First-principles data

compound, space group, method, mean atomic volume [A^3/atom], expt.
monoclinic Ba₂Al₂Se₅ (barium aluminum selenide), C2/c, r²SCAN+rVV10, 29, -
tetragonal Ti-Ta-Ni-Au compound TiTaNiAu, P4mm, SevenNet-l3i5 (machine-learned potential), 16, -
monoclinic Sc₂Ti₃Si₄ (scandium titanium silicide), P2₁/c, r2SCAN, 16, -
tetragonal Ba-Cu-Sn compound BaCuSn, P4/nmm, HISS+SOC, 29, -
rhombohedral NaScSe₂ (sodium scandium selenide), R3m, MACE-MPA-0+D3(BJ) (machine-learned potential), 23, -
rhombohedral lanthanum aluminum oxide, -, BLYP, 12, volume 11.05 Å³/atom (diffraction)
Pu2Br4F, R-3m, r²SCAN+U, 29, -
orthorhombic Li₅ScO₄ (lithium scandium oxide), Pbca, r2SCAN, 10, -
BaPdAgGa, R3m, HSE12s, 26, -
D019 Co₃Pt, -, r2SCAN, 12, -
orthorhombic PtSnO₄ (platinum tin oxide), Cmmm, r2SCAN, 12, -
orthorhombic Sr₂PF, Pmmn, r2SCAN, 26, -